DFT results

Crystal  Space group  Case  experimental value  Method  Remark  Result
potassium chromite (KCrO₂)  R3̄m, #166  -  -  HSE  -  theoretical minimum direct energy gap 4.97 eV
TiTaIr₂  P4/mmm, #123  -  -  LDA  -  E_f -0.74 eV per atom
PbFCl-type calcium hydride bromide  -  -  -  r²SCAN+rVV10  -  pressure derivative of the average refractive index (dn/dP) 38.61 10⁻³ per GPa; max. stress optical coefficient (SOC) 32.83 per TPa
BeB2O4  P2/c  -  -  r²SCAN+rVV10  -  cell volume per atom 10.6 Å³ per atom
HgCd₂  Cmmm, #65  -  -  r²SCAN  -  volumetric mass density 10.25 g cm⁻³; E_hull (compound itself excluded from the hull) 14 meV per atom; E_coh 0.86 eV per atom; density of states at the Fermi energy 0.28 per eV per atom
AlB3N4  P-4m2  -2.25% biaxial strain in the (100) plane  -  GFN1-xTB (tight binding)  -  E(ε) − E(0) 16.26 meV per atom; mean in-plane normal stress in the tension-positive convention -16.74 GPa
KNaCdO₂  C2/c, #15  -  -  r²SCAN  -  conduction-band density of states effective mass 0.37 mₑ; lightest principal electron mass 0.36 mₑ; effective electron mass m_n* in the direction of largest mass 0.40 mₑ; energy separation to the next conduction band at the CBM 3.46 eV; density of states effective mass of holes m_dh 2.25 mₑ; smallest principal effective mass of holes 1.50 mₑ
Cd₃PbF₈  Pm3̄m, #221  -  -  GGA-PBE  -  ε_∞ (isotropic average) 3.066; zero-frequency electronic refractive index (directional average) 1.751; double refraction (n_e − n_o) 0.000
Rb₃GdF₆  I4/m, #87  -  -  r²SCAN  -  theoretical minimum direct energy gap 5.90 eV
AgScS2  R-3m  -  -  PW91  doubtful  electron band mass 1.54 mₑ
LiMg  P4/mmm, #123  1/1 SL  -  r²SCAN  -  electronic DOS in a window of about ±0.4 eV centered on the Fermi energy 0.383 states/eV per atom; isotropically averaged Drude plasma energy 7.268 eV; Drude plasma frequency for light polarized in the basal plane 7.245 eV; intraband plasma frequency ω_p (E ∥ c) 7.314 eV; ρ_0λ averaged over transport directions 9.822 10⁻¹⁶ Ω m²; basal-plane ρλ 9.923 10⁻¹⁶ Ω m²
ZrTiSi₂  P2₁/m, #11  -  -  MACE-MPA-0 (machine-learned potential)  -  E_f -0.82 eV per atom
cubic antiperovskite Ca₃NSb  -  -2% (111) biaxial strain  -  GGA-PBEsol  -  theoretical lowest direct bandgap 0.218 eV
gallium antimonide (GaSb)  -  +0.75% (110) biaxial strain  -  GGA-PBE  -  E(ε) − E(0) 1.023 meV per atom; mean in-plane normal stress in the tension-positive convention 0.723 GPa
YTeCl  P2₁/m, #11  -  -  vdW-DF-cx  -  volumetric mass density 4.26 g cm⁻³
RhI₂Br  C2/m, #12  -  -  r²SCAN+rVV10  -  ΔE_vac across an isolated layer 0.00 eV
CaHgCl₄  P2₁/c, #14  -  -  G0W0@r²SCAN (with r²SCAN's spin-orbit coupling added)  -  minimum vertical band gap from one-shot GW with spin-orbit coupling 4.45 eV; theoretical energy difference between the lowest direct and fundamental quasiparticle gaps (G₀W₀ including spin–orbit coupling) 0.02 eV
Y2MnCo3  C2/m  -  -  r²SCAN  -  magnetic moment 1.07 μ_B/atom
CsCl-type CaTl  Pm-3m  -  a = 3.855 Å (CsCl type)  GGA-PBEsol  -  volumetric mass density 7.318 g cm⁻³; avg. NN distance r_NN 3.303 Å; a-axis length 3.814 Å; average distance from the Ca site to its 8 nearest neighbors 3.303 Å
cristobalite-like boron phosphate  -  -  -  PET-OMAD-S (machine-learned potential)  -  lattice thermal conductivity (κ_xx + κ_yy + κ_zz)/3 at room temperature 46.07 W/(m K); lattice thermal conductivity κ_⊥ (normal to c) at room temperature 49.04 W/(m K); phonon thermal conductivity along the c-axis at room temperature 40.12 W/(m K); average κ_L at room temperature (isotopically pure) 46.28 W/(m K)
B₂TeO₆  R3̄, #148  -  -  HSE  -  theoretical minimum direct energy gap 5.44 eV
chalcopyrite lithium gallium telluride  I4̄2d, #122  external pressure of 1 GPa  LiGaTe2 (I-42d) at ambient pressure: highest zone-centre phonon = 340 cm⁻¹ (Raman and infrared spectra)  GGA-PBEsol  without LO-TO splitting  highest-frequency Γ mode without LO–TO splitting 344 cm-1
rock-salt CaSe  Fm-3m  +1% biaxial strain in the (001) plane  unstrained CaSe (Fm-3m): density = 3.8 g/cm³  GGA-PBEsol  -  volumetric mass density 3.850 g cm⁻³; avg. NN distance r_NN 2.924 Å; shortest Ca–X distance (X in the first shell) 2.924 Å; longest Ca bond length in the first coordination shell 2.963 Å; strain perpendicular to the (001) plane -0.316 %
TiVGe2  P4/mmm  -  -  GGA-PBEsol  doubtful  phonon contribution to the basal-plane electrical resistivity at room temperature 121.6 μΩ·cm; c-axis ρ_e-ph at room temperature 84.44 μΩ·cm; electron-phonon coupling strength λ 1.013; mean free path of electrons at room temperature 1.503 nm